We ran r²SCAN on AgF₄Na₂ [#14] and found that its K/μ is 2.68, its longitudinal elastic wave velocity (vl) is 4.12 km s⁻¹, its shear sound velocity is 2.06 km s⁻¹, its average sound speed v_avg is 2.31 km s⁻¹, its ΘD is 288 K and its minimum lattice contribution to the thermal conductivity is 0.81 W/(m·K).
We ran LDA on FeO₆Sc₃ [#148] (remark: not the ground state) and found that its magnetic moment is 0.5 μ_B/atom.
We ran PET-OMAD-S (machine-learned potential) on Ag₂CdGeTe₄ [#121] and found that its C44 is 21.16 GPa, its Poisson's ratio from the Hill-averaged bulk and shear moduli is 0.345, its longitudinal sound speed in the polycrystalline material is 3.302 km s⁻¹, its polycrystalline transverse sound velocity is 1.605 km s⁻¹ and its ΘD (elastic) is 170.2 K.
When Ba₂HfO₄ [#139] is calculated with r²SCAN, the mean Bader effective charge QB of Ba is 1.54 e, the mean Bader effective charge QB of Hf is 2.65 e and the mean Bader effective charge QB of O is -1.43 e.
We ran r²SCAN on La₃O₁₂Y₅ [#1] and found that its density-of-states mass of conduction electrons is 0.64 mₑ, its effective density of states at the conduction band edge at 300 K is 1.3e+19 cm^-3, its E_CB2 − E_CB1 is 0.56 eV, its hole mass is 5.6 mₑ, its effective hole mass for density of states calculations is 5.5 mₑ and its valence-band effective DOS at 300 K is 3.2e+20 cm^-3.
When AlAu₂LaSi [#129] is calculated with r²SCAN, the density of electronic states at εF is 0.35 per eV per atom.
We ran r2SCAN+rVV10 on F-43m NiMnSb(110) on F-43m TiCoSb(110) and found that its d_min (film–substrate) is 2.53 Å and its interface dipole potential is 0.46 eV.
We ran r²SCAN on B₃Mo₅ [#140] and found that its modulus of rigidity (G) is 179 GPa and its modulus of elasticity in tension is 450 GPa.
When the Ge/Si₁₋ₓSnₓ (x = 0.125) interface, pseudomorphic on Ge(001) is calculated with HSE06 + spin-orbit coupling, the conduction band offset ΔEc (positive if lower in Ge) is -0.484 eV and the calculated Eg(Ge) is 0.716 eV.
When Ag3Sn [I4/mmm] is calculated with r²SCAN, the ħω_p is 6.98 eV, the rms electron group velocity at EF is 10.6 ×10⁵ m/s, the product of electrical resistivity ρ and carrier mean free path λ is 11.4 ×10⁻¹⁶ Ω m², the lowest Drude plasma frequency is 6.49 eV, the ħω_p (max) is 7.22 eV and the ρ × λ (best axis) is 10.9 ×10⁻¹⁶ Ω m².
When Pd₁₄PtV [#123] is calculated with r2SCAN + spin-orbit coupling, the orbital magnetic moment of vanadium with spins along c is -0.006 μ_B, the orbital magnetic moment of platinum with spins along c is 0.127 μ_B, the V orbital magnetic moment (spin quantization axis along [110]) is 0.030 μ_B and the Pt orbital magnetic moment (spin quantization axis along [110]) is 0.146 μ_B.
When Ho₆MnTe₂ [#189] is calculated with r2SCAN+rVV10, the modulus of rigidity (G) is 36.4 GPa, the modulus of elasticity in tension is 91.2 GPa, the Poisson ratio is 0.25, the crystal density is 9.10 g/cc, the bulk modulus is 60.6 GPa and the universal anisotropy index A^U is 0.36.
We ran r²SCAN on Hf₂InN [#166] and found that its V/N is 17 Å³ per atom.
We ran r2SCAN+rVV10 shifted to the HSE06 gap on C₁₀H₁₆F₆N₁₀O₂Si [#2] and found that its zero-frequency electronic refractive index is 1.70, its ε_inf is 2.90, its refractive index at a wavelength of 589 nm is 1.75, its long-wavelength birefringence is 0.428, its optical anisotropy Δn (589 nm) is 0.485 and its V-number is 22.
When a trigonal CaCd₂As₂ (101̄1)/tetragonal AlInP₂ (100) [zincblende (110)] stack is calculated with r2SCAN+rVV10 with HSE06 band edges, the valence band offset ΔEv (positive if lower in AlInP₂) is 0.909 eV and the conduction band offset ΔEc (positive if lower in AlInP₂) is -0.372 eV.
When Ba4In2F [I4/mmm] is calculated with r²SCAN, the magnetic moment is 0.0 μ_B/atom.
We ran r2SCAN+U on MgO₄V₂ [#1] and found that its bulk modulus B0 is 178 GPa.
When Bi₂CPu₂Sc₂ [#139] is calculated with r²SCAN, the local magnetic moment on Pu is 4.74 μ_B, the local magnetic moment on Sc is 0.17 μ_B, the local magnetic moment on C is -0.19 μ_B and the local magnetic moment on Bi is -0.10 μ_B.
When AgNb2F12 [P-1] is calculated with r2SCAN+rVV10, the Curie temperature is 0.64 K, the TMF is 2.5 K, the asymptotic Curie temperature is 2.5 K and the width of the magnon spectrum is 2.5 meV.
We ran r²SCAN on Ge₂KN₃ [#36] and found that its energy above the ground-state hull is 0.0 meV/atom, its crystal binding energy relative to isolated atoms is 4.09 eV/atom and its crystal density is 4.80 g/cc.
When Ru-99 Moessbauer spectrometry of FORu [#92] is calculated with r²SCAN, the Ru isomer shift relative to Ru metal is -0.75 mm/s, the quadrupole coupling eQV_zz at the Ru site is -0.56 mm/s and the ruthenium electric field gradient (Vzz) is -7.18 ×10²¹ V/m².
When CsCuF₄Rb [#63] is calculated with r2SCAN+U, the calculated min. direct gap is 2.34 eV.
We ran rMS-RPBEl on WC-type niobium nitride [#187] (+1.5% shear strain between [1-100] and [0001]) and found that its calculated band gap Eg is 0.0 eV. As measured, unstrained NbN (Fm-3m) has a band gap of 0 eV (a metal, no gap).
We ran r²SCAN on Al₅LaMg₇ [#44] and found that its density of electronic states at εF is 0.40 per eV per atom.